[r²SCAN with HSE06 band edges] SrTiO3 in #99, point defect Ti_i (remark: further charges may be stable; By its imaginary polar vibration the perfect crystal would distort at 0 K, and these numbers are for the undistorted form): zero-phonon line energy E_ZPL for capture of a hole by the defect with charge +3 = 2.55 eV, dFC (hole capture, initial charge state +3) = 0.63 eV, ⟨ħω⟩ (h⁺ capture, initial q = +3) = 63 meV, Huang–Rhys factor (lower bound) for hole capture in the +3 charge state = 10.0, classical energy barrier for hole capture by multiphonon emission at charge +3 = 1.47 eV, photoluminescence peak energy for radiative recombination of a valence-band hole with the defect in charge state +3 = 1.92 eV
[r²SCAN] Y5Sc5Si6 in Amm2: stiffness coefficient c44 = 70.0 GPa, stiffness coefficient c55 = 57.2 GPa, stiffness coefficient c66 = 57.6 GPa
[r²SCAN with HSE06 band edges] theta-Al2O3, point defect Al_i (remark: further charges may be stable): emission FWHM at 300 K for hole capture in charge state +1 = 0.98 eV
[r²SCAN and r²SCAN+rVV10] B1 SrSe: static dielectric constant ε0 = 10.2; vs experiment: static permittivity 8.5
[r²SCAN+rVV10] V5MoRu4 in #123: formation enthalpy = -0.29 eV per atom
[r²SCAN+rVV10 shifted to the HSE06 gap] N3H13S2O8 in C2/c: RI at 589 nm (vibration direction 24° from a) = 1.54, refractive index (589 nm, 14° from c) = 1.56, nb(589 nm) = 1.57; vs experiment: refractive index 1.526 (letovicite, single crystal, at 589 nm, single listed index)
[r²SCAN+rVV10] non-crystalline As48Te52 (remark: a learned potential made the glass): harmonic heat capacity at 100 K = 0.188 J g⁻¹ K⁻¹, harmonic heat capacity at 150 K = 0.215 J g⁻¹ K⁻¹, harmonic heat capacity at 200 K = 0.226 J g⁻¹ K⁻¹, harmonic heat capacity at 250 K = 0.232 J g⁻¹ K⁻¹, harmonic heat capacity at 300 K = 0.236 J g⁻¹ K⁻¹, harmonic heat capacity at 400 K = 0.239 J g⁻¹ K⁻¹
[r²SCAN] Ba2Pd4ZnSb3 in #115: DOS at EF = 0.47 per eV per atom
[r²SCAN] Sr2MgIrO6 in #87: mean Sr on-site force constant = 92 N/m, mean Mg on-site force constant = 172 N/m, mean Ir on-site force constant = 790 N/m, mean O on-site force constant = 201 N/m
[r²SCAN] Sc4Zr3O12 in #146: volumetric mass density = 4.84 g/cm3, signed distance to the hull of all other phases (positive above) = 13 meV atom⁻¹, crystal binding energy relative to isolated atoms = 7.32 eV per atom
[r²SCAN] TiNiIrPt in #47: optical dielectric constant (real part, 633 nm) = 19, optical dielectric constant (imaginary part, 633 nm) = 50
[r²SCAN] Ba2Pt3CuZn4 in #115: volume-normalized absorption cross section of a small nanosphere in water (400–700 nm) = 22 μm²/μm³, volume-normalized absorption cross section of a small nanosphere in water (700–1350 nm) = 5.3 μm²/μm³
[r²SCAN+U] Co2IrO4 in #164 (remark: the magnetic order is undecided): maximum magnetic moment on an individual atom = 2.42 Bohr magnetons, saturation magnetic polarisation Js = 0.00 T, magnitude of the spin polarisation of the Fermi-level density of states = 0.00 %
[r²SCAN+rVV10] Ca2ZrSe4 in #55: electron band mass = 0.69 m_e
[PBEsol] Ag2PdO2 in #71, biaxial ε∥ = +2%, (010) plane (remark: without LO-TO splitting): highest Γ-point phonon frequency = 467 1/cm
[SevenNet-l3i5+D3(BJ) (machine-learned potential)] CO2 in Pnma, started as Pna21 (remark: doubtful: it relaxed to a cell whose proportions differ from the given one's by over 8%): energy per atom referenced to the Pnma structure = 0.04 meV atom⁻¹
[PBEsol] AgTlGeF6 in #149, biaxial ε∥ = -4.5%, (0001) plane: lowest optical-branch frequency at the BZ center (negative for an imaginary mode) = -49.95 1/cm, mean high-frequency relative permittivity = 2.510, zero-frequency electronic refractive index (directional average) = 1.584, birefringence n∥ − n⊥ relative to the optic axis = -0.004
[vdW-DF3-opt2] AuAsS in #29: net magnetic moment μ = 0.00 μB per atom
[r²SCAN+D3(BJ)] MoSe2 in #187, under 1.5 GPa: mean atomic volume = 21.5 A^3/atom
[r²SCAN] GdMgAu in #189: formation enthalpy = -0.69 eV per atom
[r²SCAN] Cu4Zr2Se3S3 in #8, biaxial ε∥ = -4.5%, (001) plane: lowest optical-branch frequency at the BZ center (negative for an imaginary mode) = 31.86 1/cm
[HSE06] MgTa6C3S6 in #12: theoretical bandgap energy = 0.00 eV
[r²SCAN+rVV10] non-crystalline Si74C20N6 (2.515 g/cm3) (remark: a learned potential made the glass): modulus of elasticity in tension = 158.355 GPa, average bond distance = 2.131 angstrom, energy of formation = 0.129 eV per atom, pressure = -2.778 GPa
[r²SCAN+rVV10 shifted to the HSE06 gap] Na2PuSe3 in #12: theoretical energy difference ΔE (absorption onset minus band gap) = 0.19 eV, lowest photon energy with direct absorption coefficient α_dir ≥ 10 μm⁻¹ = 1.74 eV, α at 589 nm (direct transitions only) = 15 per μm, ideal solar cell efficiency for a 0.5 μm thick absorber with direct absorption only = 27.2 %